formula, space group, method, Mn²⁺ photoluminescence (PL) energy [eV]
Hg2Mg10B18O39, #156, "a hybrid's calculation of manganese's light (HSE06 ΔSCF on r2SCAN+U's structure, scaled to measurement)", 2.32
CdAl2Br8, Pc, "a hybrid's calculation of manganese's light (HSE06 ΔSCF on r2SCAN+U's structure, scaled to measurement)", 2.08
CaSiTeO6, P312, "a hybrid's calculation of manganese's light (HSE06 ΔSCF on r2SCAN+U's structure, scaled to measurement)", 2.45
SrZn2O3 (strontium zinc oxide), #71, "a hybrid's calculation of manganese's light (HSE06 ΔSCF on r2SCAN+U's structure, scaled to measurement)", 1.589
AgCdBr3, R-3, "a hybrid's calculation of manganese's light (HSE06 ΔSCF on r2SCAN+U's structure, scaled to measurement)", 1.98
zinc fluoride, #60, "a hybrid's calculation of manganese's light (HSE06 ΔSCF on r2SCAN+U's structure, scaled to measurement)", 2.181
Ca4GaNbO8 (calcium gallium niobium oxide), #14, "a hybrid's calculation of manganese's light (HSE06 ΔSCF on r2SCAN+U's structure, scaled to measurement)", 1.901